[r2SCAN meta-GGA] hexagonal ReIr3 in P6_3/mmc: η of the EFG at Re = 0.00
[r2SCAN+U] BaMn3O6 in C2/m: incompressibility = 134 GPa
[r2SCAN meta-GGA] Bi4Ge3O12 in I-43d, (100) surface, ending in half a plane of Bi over O (out of GeO4), half a plane of O, half a plane of Ge, 2 O, half a plane of O, 2 Bi, GeO3 (out of GeO4), half a plane of Bi and 2 O: occupied surface-state energy relative to the VBM = 0.35 eV, onset of empty surface states below the bulk CB edge = 0.80 eV, isotropic part of the surface stress tensor (positive for tension) = -0.1 N/m
[r2SCAN meta-GGA] rhombohedral InGaAl2O6 in R-3, +0.5% uniaxial strain parallel to [0001]: frequency of the lowest Γ-point optical mode (negative values denote imaginary frequencies) = 123.7 cm-1, isotropic average of the lattice thermal conductivity tensor at 300 K = 9.296 W m-1 K-1, κ_lat ⊥ c at 300 K = 10.24 W m-1 K-1, lattice contribution to the c-axis thermal conductivity at 300 K = 7.415 W m-1 K-1, average κ_L at 300 K (isotopically pure) = 9.314 W m-1 K-1
[r2SCAN with spin–orbit coupling] orthorhombic BaSc2S4 in Pnma, positive charge carriers (holes): thermoelectric power (TEP) at 600 K with doping of 1e+18 per cubic centimetre = 612 μV K⁻¹, thermoelectric power (TEP) at 600 K with doping of 1e+19 per cubic centimetre = 415 μV K⁻¹, thermoelectric power (TEP) at 600 K with doping of 1e+20 per cubic centimetre = 230 μV K⁻¹, thermoelectric power (TEP) at 600 K with doping of 1e+21 per cubic centimetre = 95 μV K⁻¹
[revPBE+D3] L12 NbRh3: cell length a = 3.833 angstrom [observed: a = 3.857 Å (diffraction)]
[r2SCAN meta-GGA] tetragonal NbRuRhSn in I-4m2: reflectivity for light of wavelength 450 nm = 57 %, reflectivity for light of wavelength 550 nm = 55 %, reflectivity for light of wavelength 633 nm = 55 %, reflectivity for light of wavelength 650 nm = 54 %
[r2SCAN meta-GGA] orthorhombic Ca3PbSe4 in Pmmm: ΔE_f = -1.90 eV per atom
[r2SCAN meta-GGA] PdCu4Zn in C2/m: shear modulus G = 54.8 GPa, Young's modulus E = 148 GPa, Poisson's coefficient ν = 0.35, density = 9.54 g/cm^3, bulk modulus of elasticity = 159 GPa, Ranganathan–Ostoja-Starzewski anisotropy index = 1.5
[r2SCAN meta-GGA] orthorhombic La3SiN in Pnma: atomic volume = 25.3 Å3/atom
[r2SCAN meta-GGA] monoclinic K2CdP2O7 in C2/c: upper limit of the phonon spectrum = 1228 cm-1, maximum ω_LO(Γ) = 1228 cm-1, arithmetic mean of the phonon frequencies = 424 cm-1, Debye temperature θ_D from the average phonon frequency = 814 K, widest gap in the phonon density of states = 136 cm-1, phonon zero-point energy E_ZP = 78.9 meV per atom
[HSE06 hybrid DFT] tetragonal PdFe8 in I4/mmm: average DOS within approximately ±0.2 eV of the Fermi level = 0.444 states/eV per atom, spin polarization around the Fermi energy = -41.98 %, maximum spin magnetic moment on a single atom = 3.180 Bohr magnetons
[r2SCAN+rVV10] monoclinic Sr3AsP in C2/c: atomic volume = 34.3 Å3/atom
[GGA-PBEsol] monoclinic Au2InPd7Sn2 in Cm: ΔE_f = -0.36 eV per atom
[r2SCAN meta-GGA] cubic MoIr7 in Fm-3m: ΔE_f = -0.14 eV per atom
[optB88-vdW] NiSi2 in Fm-3m, +6.75% shear strain between [110] and [001] (remark: without LO-TO splitting): highest phonon wavenumber at q = 0 (without LO–TO splitting) = 324 cm-1
[r2SCAN+U] triclinic KNp2Cl8 in P-1: first-neighbor distance r(Np–Cl) = 2.74 angstrom, first-neighbor distance r(K–Cl) = 3.24 angstrom
[r2SCAN meta-GGA] rhombohedral Sr2Cd(PO4)2 (01-15) in R3: surface energy per unit area = 0.68 J m⁻²
[vdW-DF3-opt2] tetragonal MgZnS2 in P-4m2, -0.75% (001) biaxial strain: frequency of the lowest Γ-point optical mode (negative values denote imaginary frequencies) = 100.9 cm-1
[r2SCAN+U+rVV10] monoclinic Mn2VCl6 in C2/m: atomic volume = 22.4 Å3/atom
[r2SCAN meta-GGA] tetragonal Cs3TcH8 in I-42m: linear pressure coefficient of E_g = 43.2 meV/GPa, theoretical derivative of the band gap with respect to ln V = -0.94 eV, theoretical hydrostatic deformation potential of the lowest direct gap (dE/d ln V) = -0.94 eV, bulk modulus of elasticity = 21.6 GPa
[r2SCAN meta-GGA] orthorhombic Ba2CaAlSi2 in Ibam: magnetization = 0.053 T, spin polarization at the Fermi level = 62 %
[r2SCAN meta-GGA] LaAu2ZnGa in I-4m2 (remark: metallic, and in good metals electrons carry most of the heat): bulk/shear modulus ratio = 6.38, v_l = 3.35 km s⁻¹, S-wave velocity V_S = 1.20 km s⁻¹, average sound velocity = 1.37 km s⁻¹, Debye temperature = 148 K, minimum lattice contribution to the thermal conductivity = 0.42 W m-1 K-1
[r2SCAN meta-GGA] orthorhombic In4AlPAs4 in Imm2, at a pressure of 3 GPa (remark: without LO-TO splitting): highest phonon wavenumber at q = 0 (without LO–TO splitting) = 367 cm-1
[HSE06, as a correction to r2SCAN] LaAc3O6 in P-3m1, (02-21) surface: surface ionisation energy (IE) of the most stable crystal face calculated with HSE06 = 5.51 eV, depth of the HSE06 conduction band minimum below the vacuum level = 0.42 eV
[r2SCAN+rVV10] monoclinic AgRhTe4 in P2/m: shear modulus G = 26.2 GPa, Young's modulus E = 65.3 GPa, Poisson's coefficient ν = 0.25, density = 7.62 g/cm^3, bulk modulus of elasticity = 40.7 GPa, Ranganathan–Ostoja-Starzewski anisotropy index = 0.66
[r2SCAN+rVV10 shifted to the HSE06 gap] orthorhombic CsRb2AgS2 in Pnnm: n(0) = 1.95, high-frequency dielectric constant = 3.81, RI at 589 nm = 2.04, optical birefringence (λ → ∞) = 0.151, double refraction for 589 nm light = 0.185, Abbe coefficient = 15
[r2SCAN meta-GGA] double perovskite La2MgTiO6: principal EFG component V_zz at the La site = -11.2 ×10²¹ V/m², η of the EFG at La = 0.34, La quadrupolar coupling constant C_Q (absolute value) = 55.7 MHz, highest pure quadrupole resonance frequency of lanthanum = 11.8 MHz, principal EFG component V_zz at the Mg site = -0.126 ×10²¹ V/m², η of the EFG at Mg = 0.85
[r2SCAN meta-GGA] tetragonal CaCeH5 in I4_1md: avg. Bader charge (Ca) = 1.50 e, avg. Bader charge (Ce) = 1.81 e, avg. Bader charge (H) = -0.66 e
[r2SCAN meta-GGA] FeNi4Ge3 in P4/mmm: atomic volume = 12.3 Å3/atom
[GGA-PBEsol] ZnSeF in C2: frequency of the lowest Γ-point optical mode (negative values denote imaginary frequencies) = 46.91 cm-1
[r2SCAN+rVV10] melt-quenched amorphous S0.6Ge0.4 (remark: a learned potential made the glass): density = 3.14 g/cm^3